DFT results

Within DFT (PBEsol), β-Li3VO4 is found to have a change of the gap with temperature near 300 K at a fixed lattice of -1.055 meV/K, an electronic permittivity in PBEsol of 3.2, a static permittivity in PBEsol of 6.6 and a mean energy of the polar phonons in PBEsol of 87 meV. In the lab, it shows a static permittivity of 6.65 (powder, microwave dielectric measurement).